ScCoGe in P-62m, no. 189 by DFT (r2SCAN) (remark: metallic, and in good metals electrons carry most of the heat) -> K/G 1.56, compressional wave velocity 5.88 km/s, shear sound velocity 3.46 km/s, mean sound speed 3.83 km/s, θ_Debye 456 K, minimum lattice contribution to the thermal conductivity 1.1 W/(m K)
Rh4SiAs3 in Pm by DFT (r2SCAN) -> imaginary part of the dielectric constant due to interband transitions at 0.5 eV 33, imaginary part of the dielectric constant due to interband transitions at 0.75 eV 22, imaginary part of the dielectric constant due to interband transitions at 1 eV 16, imaginary part of the dielectric constant due to interband transitions at 1.25 eV 17, imaginary part of the dielectric constant due to interband transitions at 1.5 eV 18, imaginary part of the dielectric constant due to interband transitions at 2 eV 21
I-42d CdSnP2(110) on R-3m KErTe2(10-11) by r2SCAN+rVV10 -> W_sep 0.46 J m⁻², closest atomic contact across the interface 2.50 Å, interface dipole (ID) 1.27 eV
(100) TiRhSi surface in Pnma, no. 62 by DFT (r2SCAN) -> surface energy per unit area 2.45 J m⁻²
Cu3Fe2Co in Pm, no. 6 by DFT-PBEsol -> average volume per atom 11.1 A^3/atom
Pt4GeSi3 in Pm, no. 6 by DFT (r2SCAN) -> ħω_p (intraband, unscreened) 4.66 eV, minimum unscreened plasma energy over polarizations 4.37 eV, lowest-energy plasmon 20.04 eV, absorptance averaged over the solar spectrum in the opaque limit 50 %, daylight transmittance of a 10 nm film 28 %, spectral width of the indefinite-permittivity range 0.00 eV
Sc3PtNi2 in P4/mmm, no. 123 by DFT (r2SCAN) -> average volume per atom 16.3 A^3/atom
BaBi2O6 in P-31m, no. 162 by DFT (r2SCAN) -> size of the Bi NMR quadrupolar coupling CQ 92.8 MHz, highest ν_NQR(Bi) 15.5 MHz, Vzz(O) -10.1 ×10²¹ V/m², η of the EFG at O 0.82, size of the O NMR quadrupolar coupling CQ 6.25 MHz, highest ν_NQR(O) 1.70 MHz
La2CrO6 in C2/c, no. 15, mobile holes (h⁺) by r2SCAN + SOC -> peak relaxation-time-normalized power factor at 300 K 20 ×10¹⁰ W/(m K² s), peak relaxation-time-normalized power factor at 600 K 21 ×10¹⁰ W/(m K² s), peak relaxation-time-normalized power factor at 900 K 20 ×10¹⁰ W/(m K² s)
rhombohedral CsGeCl3 in R3m by revPBE+D3 -> formation energy -1.51 eV/atom
CdPbTeO6 in P312, no. 149 by DFT-PBEsol -> D(E) averaged from about 0.2 eV below to about 0.2 eV above EF 0.322 states/eV per atom
BiCuSe2 in Pnma, no. 62 by r2SCAN+rVV10 -> size of the Cu NMR quadrupolar coupling CQ 1.77 MHz, highest ν_NQR(Cu) 0.896 MHz
Cs2TiBr5I in I4mm, no. 107, neutral vacancy on the Ti sublattice, 36-atom simulation cell, with respect to the elemental phases by r2SCAN+rVV10 -> ΔEf 6.94 eV
MgScBi in P4/nmm, no. 129 by WC -> D(E) averaged from about 0.2 eV below to about 0.2 eV above EF 0.863 states/eV per atom
Nb4Pd4Pt3 in C2/m, no. 12 by DFT (r2SCAN) -> ρ × λ (worst axis) 47.8 ×10⁻¹⁶ Ω m²
BaInAl in Pnma, no. 62 by DFT (r2SCAN) -> size of the In NMR quadrupolar coupling CQ 26.9 MHz, highest ν_NQR(In) 4.41 MHz, Vzz(Al) -0.43 ×10²¹ V/m², η of the EFG at Al 0.26, size of the Al NMR quadrupolar coupling CQ 1.54 MHz, highest ν_NQR(Al) 0.455 MHz
orthorhombic LaGaO3 in Pnma by AM05 -> average volume per atom 11.8 A^3/atom [measured: volume = 11.78 Å³/atom (diffraction)]
Ca2Pt4Ge3Si in P-4m2, no. 115 by DFT (r2SCAN) -> imaginary part of the dielectric constant due to interband transitions at 3 eV 6.9, imaginary part of the dielectric constant due to interband transitions at 5 eV 6.9
Sc2Hf3Zn2 in R3m, no. 160 by DFT (r2SCAN) -> imaginary part of the dielectric constant due to interband transitions at 0.5 eV 60, imaginary part of the dielectric constant due to interband transitions at 0.75 eV 48, imaginary part of the dielectric constant due to interband transitions at 1 eV 36, imaginary part of the dielectric constant due to interband transitions at 1.25 eV 28, imaginary part of the dielectric constant due to interband transitions at 1.5 eV 24, imaginary part of the dielectric constant due to interband transitions at 2 eV 25
AgMg2AlSe4 in I-42m, no. 121, F substitutional on Se by r2SCAN+rVV10 with HSE06 band edges -> (−1/+1) charge transition level above the VBM 1.98 eV, (−1/+1) charge transition level below the CBM 0.92 eV
Ag2ZnSnS4 in I-42m, at 4.5 GPa by hybrid DFT (HSE06) -> calculated Eg (direct) 1.534 eV
Zr2AgAu in P4mm, no. 99 by DFT (r2SCAN) -> nearest-neighbour Zr–Au distance 2.89 Å, nearest-neighbour Zr–Ag distance 2.92 Å
Tl2TiTe3O12 in C2, no. 5 by DFT (r2SCAN) -> effective electron mass at 20° to the a direction 0.60 m0, effective mass of electrons in the plane perpendicular to that direction 0.70 m0
LaSF in P4/nmm, no. 129 by G0W0 from r2SCAN -> calculated G0W0 band gap 3.03 eV [measured: band gap = 2.71 eV (powder, diffuse reflectance)]